tetragonal Rb2CrCl5 (P4/mmm)
functional: r2SCAN+U+rVV10
number of 4p electrons per rubidium atom in filled states: 6.0
barycentre of the filled part of the Rb 4p band referenced to the valence band edge Ev: -8.78 eV
number of 3d electrons per chromium atom in filled states: 4.5
barycentre of the filled part of the Cr 3d band referenced to the valence band edge Ev: -2.21 eV
number of 3p electrons per chlorine atom in filled states: 5.6
barycentre of the filled part of the Cl 3p band referenced to the valence band edge Ev: -1.62 eV

CuAu-type copper indium selenide
functional: PET-OMAD-S+D3(BJ) (machine-learned potential)
cell volume per atom: 23.3 Å3/atom
experiment: CuInSe2 (I-42d): volume 24.24 Å³/atom (diffraction)

orthorhombic As2SO6 (P21212)
functional: r2SCAN and r2SCAN+rVV10
remark: signs depend on the cell's orientation
electronic part of the linear electro-optic coefficient r41: -0.40 pm/V
electronic part of the linear electro-optic coefficient r52: -0.43 pm/V
electronic part of the linear electro-optic coefficient r63: -0.35 pm/V

triclinic Tl2Hg2NiCl8 (P-1)
functional: HSE06
maximum magnitude of the atomic-sphere moment μ(Ni): 1.69 μB

orthorhombic Na2TlPO4 (Imm2)
functional: r2SCAN
cell volume per atom: 14.8 Å3/atom

orthorhombic TlAgUSe3 (Cmcm)
functional: r2SCAN+rVV10
Ag–Se nearest-neighbor distance: 2.59 Å
U–Se nearest-neighbor distance: 2.86 Å
Tl–Se nearest-neighbor distance: 3.27 Å

rhombohedral Ni5O8 (R-3m), T = 300 K
functional: r2SCAN+U
phonon frequency below which 50% of the heat is carried for a grain size of 100 nm: 136 cm⁻¹
phonon frequency below which 90% of the heat is carried for a grain size of 100 nm: 350 cm⁻¹

PdGa (110) (P213)/ScRh3 (110) (Pm-3m) stack
functional: r2SCAN+rVV10
work of separation: 4.31 J m-2
minimum interfacial distance: 2.47 Å
ΔΦ (film relative to the substrate): -0.12 eV

L12 ScPd3 (Pm-3m)
functional: r2SCAN
lattice vibrational free energy at 50 K: 27 meV per atom
lattice vibrational free energy at 100 K: 22 meV per atom
lattice vibrational free energy at 200 K: 2 meV per atom
lattice vibrational free energy at 298 K: -30 meV per atom
lattice vibrational free energy at 600 K: -172 meV per atom
lattice vibrational free energy at 1000 K: -419 meV per atom

hexagonal RbKLiP (P63mc)
functional: PET-OMat-S (machine-learned potential)
formation enthalpy: -0.31 eV/atom

monoclinic Ba3Si2P4 (C2/c)
functional: r2SCAN+rVV10
barium phonon band centre: 82 cm⁻¹
silicon phonon band centre: 322 cm⁻¹
phosphorus phonon band centre: 237 cm⁻¹

anti-K2NiF4-type Ca4Bi2O, O vacancy
functional: r2SCAN+rVV10 with HSE06 band edges
remark: further charges may be stable
zero-phonon energy for hole capture at a centre of charge 0: 0.79 eV
reorganization energy for hole capture by the q = 0 defect: 0.25 eV
mean phonon energy of the q → q + 1 hole-capture transition with q = 0: 30 meV
lower limit of the Huang-Rhys parameter for hole capture at q = 0: 8.3
classical barrier ΔEb for non-radiative hole capture in the 0 charge state: 0.29 eV
Eem (radiative h⁺ capture, initial charge 0): 0.54 eV